Simulation summary

Within HSE06, YNbIr2Sb2 in Pmn21 is found to have a computed smallest direct gap of 1.69 eV, a bandgap calculated with spin–orbit coupling (SOC) of 1.09 eV and a computed lowest direct bandgap including spin-orbit interaction of 1.59 eV. Within r2SCAN, Zr2MoRh intermetallic in Fm-3m is found to have a density of electronic states at ε_F of 0.74 per eV per atom. Within r2SCAN, Mg2CuGa intermetallic in Cmcm is found to have a reflectance at 450 nm of 72 %, a reflectance at 550 nm of 68 %, a reflectance at 633 nm of 66 % and a reflectance at 650 nm of 67 %. Experimentally, ScOBr (Pmmn) has a volume of 20.36 Å³/atom (293 K, diffraction). Within a learned potential, on a structure that the potential relaxed and DFT didn't, ScOBr in Pnma is found to have a volume of the MLFF-optimized structure without DFT optimization of 20.93 Å³/atom, an energy of formation ΔE_f from a machine-learned interatomic potential at the geometry optimized with that potential rather than DFT of -3.069 eV per atom and a MLIP energy above competing phases (MLIP-relaxed structure, no DFT relaxation) of 50 meV per atom. Within r2SCAN, a-Zr0.65Au0.13Ni0.12Si0.1 (remark: a learned potential made the glass) is found to have a mass density ρ_m of 7.901 g/cm³, a CN_avg of 12.103, a mean bond length ⟨d⟩ of 3.048 Å and a ΔE_f of -0.363 eV per atom. the terbium copper silicide Tb3Cu4Si4 in Immm was studied in r2SCAN, where its energy below which phonons contribute half of the electrical resistivity at 77 K equals 13 meV. Within r2SCAN, the nickel antimonide Ni2Sb3 in R-3c is found to have a formation energy of -0.18 eV per atom. Within r2SCAN+U, RaGdCuO2(BO3) in P4bm is found to have a number of electrons in occupied 5d states per Gd atom of 1.2, a Gd 5d-band center vs. VBM (occupied states) of -3.32 eV, a number of electrons in occupied 4f states per Gd atom of 7.1, a Gd 4f-band center vs. VBM (occupied states) of -3.00 eV, a number of electrons in occupied 3d states per Cu atom of 9.2 and a Cu 3d-band center vs. VBM (occupied states) of -3.66 eV. Within r2SCAN+U shifted to the HSE06 gap, NaMoO(P2O7) in P2_12_12_1 is found to have a photon energy at which the direct absorption coefficient reaches 1 μm⁻¹ of 3.45 eV, a computed absorption onset relative to the band gap of 0.12 eV, a photon energy at which the direct absorption coefficient reaches 10 μm⁻¹ of 4.74 eV, a 589 nm absorption coefficient due to k-conserving transitions of 0.00 per μm and an ideal solar conversion efficiency of a 0.5 micron thick PV cell without phonon-assisted absorption of 0.7 %. Within r2SCAN+U, PbNiTeO6 in P-31c is found to have a valence-band separation E_v1 − E_v2 within the VBM spin channel of 0.05 eV. Within r2SCAN, Zr16PbC8BiTe6 in Amm2 is found to have a computed band gap of 0.00 eV. YSc2Pd3 in P4/mmm was studied in isotropic Eliashberg theory in r2SCAN, where its superconducting critical temperature T_c from the isotropic Eliashberg equations equals 0.0 K.